First-principles data

manganese(II) chloride in Pnnm, double counting: following, kelvin: 600 | PBEsol+DMFT at 600 K, paramagnetic | E_g (DMFT, paramagnetic): 5.0 eV | largest PM-state long-lived site magnetic moment along one axis calculated with DMFT: 4.9 μB | largest equal-time local moment along one axis in DMFT: 4.87 μB
AgCdScI₆ in P312 | r²SCAN+rVV10 | density: 5.36 g/cm³ | energy above the convex hull of competing phases: 14 meV/atom | energy of cohesion: 2.86 eV atom⁻¹
InGaN2 in P-4m2, +2% biaxial strain in the (110) plane, other dimensions held | r²SCAN | calculated min. direct gap: 0.442 eV; vs lab value: In0.5Ga0.5N (alloy, wurtzite, P63mc): band gap 1.75 eV (film, 295 K, optical absorption)
η-uranium trioxide | r²SCAN | density: 8.80 g/cm³ | energy of cohesion: 6.71 eV atom⁻¹; vs lab value: density 8.85 g/cm³ (η, X-ray)
solid solution of 5 mol% MoS₂ in MoSe₂, Ti-doped at a level of 10^20.05 cm⁻³, after growth at 1100 °C with anion share 0.5 | VASP (PBEsol with hybrid band edges) | acceptor level E_A: 0.313 eV | log10 of the solubility limit in cm⁻³: 19.24
zinc oxide, at 8 GPa | PET-OMAD-S (machine-learned potential) | bulk modulus: 180 GPa; vs lab value: ZnO (wurtzite, P63mc) at ambient pressure: bulk modulus 143 GPa
BiTeCl in P21/m | r²SCAN+rVV10 | lowest zone-center optical phonon frequency: 36 cm-1 | highest phonon frequency at Γ with the non-analytical term correction: 193 cm-1
rock-salt RbF in Fm-3m, at 3 GPa | HSE06@PBE | calculated min. direct gap: 8.419 eV; vs lab value: RbF (rock salt, Fm-3m) at ambient pressure: band gap 10.3 eV (mostly low-temperature values)
Rb₂Mn₅Te₆ in F222 | PBE | ΔH_f: -0.5 eV atom⁻¹
Li₇Y₃Ag₂P₆ in P31m | r²SCAN | r2SCAN electronic dielectric constant: 11.63
t-zirconia, -0.5% biaxial strain in the (001) plane | rigid-ion Morse (force field) (remark: doubtful) | energy relative to the unstrained structure: 1.315 meV/atom | half-trace of the in-plane stress tensor (compression negative): -3.842 GPa
Bi2Sb2Se3Te3 in Cm, sheet, 1 layer | PBE+D3(BJ) | cleavage energy: 0.4 J m⁻²